1T-hafnium diselenide (No. 164), at 2 GPa by B3LYP → computed band gap 1.44 eV; vs lab value: HfSe2 (P-3m1): band gap 1.13 eV (n-type)
Ag4TeS7 (R3) by r²SCAN, for the best-conducting or the mean polarisation → energy of the lowest plasmon for the best-conducting or the mean polarisation 1.85 eV
TmPtOS2Cl (No. 164) by r²SCAN+rVV10 → formation energy -1.99 eV per atom
TlLuSe2 (No. 166) by HSE06 → computed band gap 1.46 eV
zinc telluride (ZnTe), -3.6% biaxial strain in the (001) plane by PBEsol → bulk modulus 60 GPa; vs lab value: unstrained ZnTe (zincblende, F-43m): bulk modulus 52.8 GPa (low-temperature limit)
SrPbS2 (No. 123) by r²SCAN+rVV10 → volume 26.7 Å³ per atom
titanium monosulfide (TiS) (No. 129), on the lattice of ZrS by r2SCAN → resistivity times mean free path, ρλ (in the basal plane) 5.789 10⁻¹⁶ Ω m², resistivity times mean free path, ρλ (along c) 73.36 10⁻¹⁶ Ω m²
C15 ZrV2 by PBEsol (remark: without LO-TO splitting) → highest zone-center phonon 255 cm⁻¹
LiAlSi2O6 (I-4) by HSE06 → computed least direct gap 7.47 eV
KSn2As2 (No. 194) by r2SCAN → formation energy -0.35 eV per atom
GeSiO4 (P-421m), neutral Ge vacancy, 24-atom cell, from the pure elements by PBEsol → formation energy 11.09 eV
Hf2CuGaSb2 (No. 115) by r²SCAN+rVV10 → density 9.91 g/cm³, energy above competing phases 276 meV/atom, cohesive energy 4.58 eV/atom, states at Fermi level 0.58 per eV per atom
antifluorite Li2S (Fm-3m) by PBE → bulk modulus 41 GPa; vs lab value: bulk modulus 52 GPa
Ag2TeI6 (No. 162) by r²SCAN+D4 → holes' least distance to the next band, among the states near their edge 0.00 eV, hole mass in the lightest direction 1.33 mₑ, hole mass in the heaviest direction 1.72 mₑ, holes' distance to the next band at their edge 0.17 eV, mean hole mass within the layers 1.33 mₑ, distance from the electrons' edge to the other spin's 0.00 eV
CsAlS2 (P4222) by PBE → formation energy -1.30 eV per atom
Li2Ti3Bi4 (No. 193) by r²SCAN+rVV10 → formation energy -0.19 eV per atom
LaTaO4 (Cmc21) by r²SCANh → computed least direct gap 4.85 eV, density 7.80 g/cm³, energy above competing phases -53 meV/atom
BaMg2Al2 (No. 139) by r2SCAN → volume 27.5 Å³ per atom
InVCl3 (No. 148) by r²SCAN+U+rVV10 → magnetic moment 0.00 μB per atom
CsICl2 (R-3m) by PBEsol (remark: without LO-TO splitting) → highest zone-center phonon 264 cm⁻¹
cesium copper tribromide (CsCuBr3) (No. 20) by r²SCAN+rVV10 → computed band gap 0.51 eV; vs lab value: band gap 1.8 eV (orthorhombic, face-sharing octahedral dimers, powder, 300 K, diffuse reflectance UV-Vis)
tin diselenide (SnSe2), 2D sheet, two layers, parallel, Se over Sn by PBE+D3(BJ) → binding energy of the two layers 0.300 J/m²
LiPtTe (No. 216) by r2SCAN → formation energy -0.69 eV per atom
CsYTe2 (No. 166) by PBEsol → electron effective mass 0.42 electron masses
sulvanite-type copper tantalum selenide by r²SCANh → computed least direct gap 2.93 eV, density 6.23 g/cm³, energy above competing phases -110 meV/atom
BaSrNb2O6 (No. 225) by r2SCAN → width of the clear window above the lowest plasmon 0.55 eV, width of the hyperbolic range of photon energy 0.00 eV, chroma C* 81, lightness L* 59, redness a* 60, yellowness b* 54
NaLaS2 (Fd-3m) by r²SCAN, quasi-harmonic to first order → mean linear thermal expansion at 300 K by r2SCAN 18.4 10⁻⁶/K, mean Grüneisen parameter at 300 K by r2SCAN 1.49, thermal pressure coefficient at 300 K by r2SCAN 2.26 MPa/K
KPtSb (No. 198) by r2SCAN → computed band gap 0.00 eV
Li6AlCrO4F4 (No. 160) by r²SCAN+U → formation energy -2.95 eV per atom
Sr5LaAlSi5 (No. 38) by r²SCAN, from the Fermi surface → mean plasma frequency 1.60 eV
KNa2Li(SO4)2 (C2/c) by r²SCAN, of the electrons alone, at long wavelengths → refractive index 1.529, birefringence 0.005
AlReO4 (No. 12) by r2SCAN → density 7.90 g/cm³, energy above competing phases 2 meV/atom, cohesive energy 6.13 eV/atom, states at Fermi level 0.17 per eV per atom